Calculated properties

[r2SCAN with spin–orbit coupling] tetragonal AuFr5O2Te [P4/mmm]: spin-orbit-induced spin splitting in the valence band = 0.00 meV, k-linear spin-splitting coefficient of the valence band = 0.00 eV Å, spin-orbit-induced spin splitting in the conduction band = 0.00 meV, coefficient α of the linear-in-k spin splitting in the conduction band = 0.00 eV Å
[HSE06] rhombohedral CdTe2Zn [R3m], Te_Zn defect (remark: further charges may be stable): E(+/2+) - E_VBM = 0.02 eV, E_CBM - E(+/2+) = 1.67 eV, E(0/+) - E_VBM = 0.33 eV, E_CBM - E(0/+) = 1.36 eV, E(2-/0) - E_VBM = 1.28 eV, E_CBM - E(2-/0) = 0.41 eV
[r2SCAN] rhombohedral AgNi3Zn4 [R-3m]: EFG V_zz (Ag) = 0.68 ×10²¹ V/m², EFG asymmetry parameter η at the Ag site = 0.00
[r2SCAN+rVV10] tetragonal CdSiAs2(101) grown on orthorhombic Rh2S3(100): work of separation = 0.680 J/m², shortest nearest-neighbour distance across the interface = 2.44 angstrom, interface dipole (ID) = -0.310 eV
[r2SCAN+rVV10] SrAuSb [P-6m2]: EFG V_zz (Sr) = -0.82 ×10²¹ V/m², EFG asymmetry parameter η at the Sr site = 0.00, magnitude of e²qQ/h at the Sr site = 6.03 MHz, highest ν_NQR(Sr) = 1.01 MHz, EFG V_zz (Sb) = -23.4 ×10²¹ V/m², EFG asymmetry parameter η at the Sb site = 0.00
[HSE06] cubic AgCl6Cs2Sb: clamped-ion dielectric permittivity ε(∞) = 3.94, optical index n = 1.99, birefringence δ = 0.000, electronic zero-frequency reflectivity R(0) = 0.109, electronic polarizability = 35.4 Å³ per formula unit
[r2SCAN] triclinic AgGeLiO2 [P1]: volume = 11.3 Å³ per atom
[Boltzmann equation in r2SCAN+rVV10] anti-La2O3-type Mg3Sb2, temperature: 300: mean phonon thermal conductivity κ_ph at 300 K calculated using r2SCAN with van der Waals corrections = 1.57 W m⁻¹ K⁻¹, minimum over directions of the lattice thermal conductivity κ_l at 300 K from r2SCAN Boltzmann transport = 1.55 W m⁻¹ K⁻¹, lattice thermal conductivity anisotropy ratio κ_max/κ_min at 300 K (BTE, r2SCAN) = 1.03, r2SCAN Boltzmann-equation mean phonon linewidth relative to frequency at 300 K = 6.00 %, wave-like tunneling fraction of the lattice thermal conductivity at 300 K from the Boltzmann transport equation with r2SCAN = 9.00 % [expt.: thermal conductivity = 1.4 W/(m K) (300 K, lattice part, p-type, approximate)]
[revTPSS] CeCo3B2 [P6/mmm]: longitudinal velocity of sound = 6.81 km/s, transverse speed of sound = 3.84 km/s, Debye temperature = 575 K [expt.: Debye temperature = 505 K (calorimetric, T^3 term of low-temperature specific heat)]
[r2SCAN+rVV10] amorphous Si at 2.262 g/cm³ (remark: a learned potential made the glass; this method failed its lab check; its conductivities tend to be low): Allen–Feldman thermal conductivity κ_AF at T = 600 K = 0.937 W m⁻¹ K⁻¹
[r2SCAN+rVV10] orthorhombic F6Hg2Ta [Cmmm]: optical absorption per unit volume of a small spherical particle in water between 400 and 700 nm = 33 μm²/μm³, optical absorption per unit volume of a small spherical particle in water between 700 and 1350 nm = 0.59 μm²/μm³
[r2SCAN+rVV10] monoclinic At4CaSr [P2/m]: formation energy = -1.62 eV per atom